Calculated properties

Formula	Space group	Case	Functional	Remark	Result	experiment
ordered HfS₀.₇₅Se₁.₂₅	P3m1	Sb_Se center (site 4 of 5), 1 out of 20	HSE06+D3(BJ)	doubtful: it includes the strain energy of another functional's geometry	substitution energy 2.92 eV	-
SrMn(SO₄)₂	R3̄	-	r²SCAN+U	-	average Bader charge of Sr 1.73 e; average Bader charge of Mn 1.65 e; average Bader charge of S 4.07 e; average Bader charge of O -1.44 e	-
Ba₃Se₂S	P3̄m1	at 600 kelvin	r²SCAN+rVV10	-	frequency at 50% cumulative lattice thermal conductivity for 100 nm grains 57 cm⁻¹; frequency at 90% cumulative lattice thermal conductivity for 100 nm grains 93 cm⁻¹	-
cristobalite-type BAsO₄	-	N_O center	r²SCAN with HSE06 band edges	further charges may be stable	emission linewidth at 300 K for hole capture by the -1 charge state 0.80 eV	-
BiPtSbO₆	P3̄1c	hole carriers	HSE06 + SOC	-	maximum PF/τ at 300 K 16 ×10¹⁰ W/(m K² s); maximum PF/τ at 600 K 25 ×10¹⁰ W/(m K² s); maximum PF/τ at 900 K 29 ×10¹⁰ W/(m K² s)	-
SrTe₂	I4/mcm	-	r²SCAN + SOC	The undoped crystal's own electrons and holes change the coefficient by 10 μV/K or more up to 10¹⁸ per cm³ at 600 K and up to 10¹⁹ at 900 K, and the second set's often at heavier doping and lower temperature too. Those values, of which some even have their sign reversed, hang on the gap, and on giving electrons and holes the same relaxation time. r2SCAN usually makes a gap too narrow. HSE06 gives these bands a gap of 0.84 eV	intrinsic Seebeck coefficient along the a axis at 300 K -33 uV/K; intrinsic Seebeck coefficient along the a axis at 600 K -54 uV/K; intrinsic Seebeck coefficient along the a axis at 900 K -54 uV/K; intrinsic Seebeck coefficient along the c axis at 300 K 170 uV/K; intrinsic Seebeck coefficient along the c axis at 600 K 142 uV/K; intrinsic Seebeck coefficient along the c axis at 900 K 116 uV/K	-
C₁₆H₈F₈I₄S₂	P1̄	-	r²SCAN+rVV10 shifted to the HSE06 gap	-	static refractive index n(0) 1.87; high-frequency dielectric constant 3.50; refractive index at 589 nm 1.93; birefringence Δn at long wavelengths 0.485; double refraction for 589 nm light 0.566; Abbe number 20	-
Sc₂ZrCo	Cmcm	-	DFT-r2SCAN	-	bulk modulus K 78 GPa	-
K₄CdO₃	Cc	-	DFT-r2SCAN	-	formation energy from the elements -1.23 eV per atom	-
Zr₂Pd₃Au₄	C2/m	-	DFT-r2SCAN	-	average volume per atom 17.1 Å³ per atom	-
orthorhombic TaNi₃(010)/cubic HfO₂(111)	-	-	r²SCAN+rVV10	-	shortest nearest-neighbor distance across the interface 2.03 Å; interfacial dipole 0.176 eV	-
BaLaMgF7	P21/c	no spin	r²SCAN+U	-	average volume per atom 14.3 Å³ per atom	-
Ta₂NiRuSn₂	I4̄2d	at 300 kelvin	DFT-r2SCAN	-	size of cubic forces relative to harmonic forces in per cent for classical thermal motion 12; 4ph percentage of the scattering rate of heat-carrying modes 2; 100 × κ_C/(κ_P + κ_C) 2	-
NiCu	Pmma	-	DFT-r2SCAN	-	density of states within about 0.2 eV of the Fermi energy 1.061 states/eV per atom; Fermi velocity averaged over the Fermi surface 2.453 10⁵ m/s	-
Al₃B₂As₅	Imm2	-	DFT-HSE06	-	calculated smallest direct gap 1.300 eV	-
Nb₃B₂	P4/mbm	-	DFT-r2SCAN	without LO-TO splitting	highest optical phonon frequency at Γ 648 cm⁻¹	-
Mg₂GeO₄	C2/m	-	DFT-PBEsol	-	Voigt–Reuss–Hill shear modulus 69.55 GPa; VRH-averaged elastic modulus E 180.4 GPa; median photon energy of the optical transitions 9.984 eV; ν_H 0.297; longitudinal wave velocity of the polycrystalline aggregate 7.378 km s⁻¹	Mg2GeO4 (olivine structure, Pnma): longitudinal speed of sound 7.4 km/s (polycrystal, bulk density 4.028 g/cm3); Mg2GeO4 (spinel, Fd-3m): shear modulus 110 GPa (single crystal, 298 K)
K2NiF4-type Ca2GeO4	I4/mmm	-	DFT-r2SCAN	-	magnitude of C_Q(Ge) 24.5 MHz; highest-frequency Ge NQR line 4.08 MHz	-
Sc₂AuAl	P4/mmm	-	DFT-r2SCAN	-	plasma frequency 3.85 eV; rms electron group velocity at E_F 4.60 ×10⁵ m/s; ρλ 16.6 ×10⁻¹⁶ Ω m²; ω_p,min 3.60 eV; maximum plasma frequency 4.31 eV; ρ_0λ along the best axis 12.7 ×10⁻¹⁶ Ω m²	-
Pr(HCO₂)₃	R3m	-	DFT-r2SCAN	-	effective e_33 along the optimum direction 0.36 C/m2; largest longitudinal piezoelectric charge coefficient 6.1 pC/N; max. shear d coefficient 11.9 pC/N; magnitude of d_h 2.4 pC/N; maximum g_33 over all directions 96.5 mV m/N; maximum thickness-mode electromechanical coupling coefficient k_t² 2.0 %	-
Zr₂Ru₅SiB₂	P4/mbm	-	DFT-r2SCAN	metallic, and in good metals electrons carry most of the heat	ratio of bulk modulus to shear modulus 1.93; longitudinal sound velocity 6.86 km s⁻¹; shear wave velocity 3.80 km s⁻¹; mean sound velocity v_m 4.24 km s⁻¹; Debye temperature θ_D 536 K; κ_min 1.5 W/(m·K)	-
MgS	P4₂/mnm	-1% (110) biaxial strain	DFT-r2SCAN	without LO-TO splitting	highest optical phonon frequency at Γ 380 cm⁻¹	unstrained MgS (Fm-3m): highest zone-centre phonon 240 cm⁻¹ (infrared spectroscopy)
CdBeTe₂	I4̄2d	Teᵢ center	DFT-HSE06	-	E(2-/-) - E_VBM 2.46 eV; E_CBM - E(2-/-) 0.27 eV	-
Yb2Sn2O7	Fd-3m	at 300 K	DFT-r2SCAN	-	50% quantile of the κ_L-weighted phonon frequency distribution 48 cm⁻¹; 90% quantile of the κ_L-weighted phonon frequency distribution 190 cm⁻¹	-
SnGe	P-6m2	-	DFT (LDA)	-	density of states within about 0.2 eV of the Fermi energy 0.056 states/eV per atom	-
ordered In₀.₇₅Al₀.₂₅Sb	P4̄3m	-	r²SCAN+rVV10	-	average linear thermal expansivity at T = 300 K 5.1 10⁻⁶/K; mean coefficient of linear thermal expansion from 300 to 1000 K 5.5 10⁻⁶/K; direction-averaged linear thermal expansivity at 300 K from a full quasi-harmonic calculation 5.3 10⁻⁶/K; mode-averaged Grüneisen parameter ⟨γ⟩ at T = 300 K 0.62; thermal pressure slope α_V·K_T at 300 K 0.74 MPa/K; ΔV_ZP/V_static 0.29 % of volume	-
α-BeI2	Ibam	Fe on Be's site	r²SCAN+rVV10 with HSE06 band edges	-	unpaired electron count at charge +1 5; unpaired electron count at charge 0 4; unpaired electron count at charge -1 3	-
MnNi₁₅Zn₄	P4/mmm	-	r²SCAN + SOC	-	magnetization due to electron spin 0.56 T	-
LaMnInS₃	Pnma	-	DFT-r2SCAN	-	m_e* 2.60 mₑ	-
CdI2-type SiS₂	-	4.5 GPa	rev-vdW-DF2	-	softest optical mode frequency at q = 0 (negative if unstable) 248.4 cm⁻¹; orientation-averaged phonon thermal conductivity at 300 K 30.38 W/(m·K); in-plane (⊥ c) lattice thermal conductivity at 300 K 40.83 W/(m·K); lattice thermal conductivity parallel to c (300 K) 9.468 W/(m·K); lattice thermal conductivity (κ_xx + κ_yy + κ_zz)/3 at 300 K with one isotope per element 31.01 W/(m·K)	-
WRhPt3	C2/c	-	DFT-r2SCAN	-	V_zz(W) 8.89 ×10²¹ V/m²; tungsten electric field gradient (EFG) asymmetry parameter 0.78; V_zz(Rh) -4.00 ×10²¹ V/m²; rhodium electric field gradient (EFG) asymmetry parameter 0.45	-
C10H16O4	P21	-	r²SCAN+rVV10	-	d_NN(H–O) 0.98 Å; d_NN(C–H) 1.09 Å; d_NN(C–O) 1.22 Å	-